Within DFT-r2SCAN, Ba₆HfO₈ (Fm3̄m, #225) is found to have a volume of 20.8 Å^3/atom.
Within PBEsol+D3(BJ), C₂H₆N₁₀S₂ (P1̄, #2) (at 4.5 GPa) is found to have a volume of 8.7 Å^3/atom.
IrO₃Yb (Cmcm, #63) was studied in DFT-r2SCAN, where its volume equals 11.2 Å^3/atom.
Ag₂O₇P₂Pb (P1̄, #2) was studied in DFT-HSE06, where its volume equals 14.7 Å^3/atom. Experiment gives it a volume of 14.17 Å³/atom (diffraction).
CCrGaNb (P3̄m1, #164) was studied in DFT-r2SCAN, where its volume equals 13.4 Å^3/atom.
Cl₃K₇O₂ (I4/mmm, #139) was studied in r²SCAN+rVV10, where its volume equals 27.6 Å^3/atom.
IrLi₂Sb (F4̄3m, #216) was studied in DFT-PBEsol, where its volume equals 14.8 Å^3/atom.
F₃OW (Cmcm, #63) (biaxial ε∥ = +2.4%, (100) plane) was studied in rVV10, where its volume equals 13.4 Å^3/atom.
Ir₄Sb₃SnSr₂ (P4̄m2, #115) was studied in DFT-r2SCAN, where its volume equals 21.9 Å^3/atom.
Within r²SCAN+rVV10, La2Te (Pnma) is found to have a volume of 34.1 Å^3/atom.
Within DFT-r2SCAN, bcc Ba is found to have a volume of 65.2 Å^3/atom. When it is measured, the volume is 63.44 Å³/atom (300 K, diffraction).
Hg₃MgS₄ (I4̄2m, #121) was studied in DFT-HSE06, where its volume equals 25.1 Å^3/atom.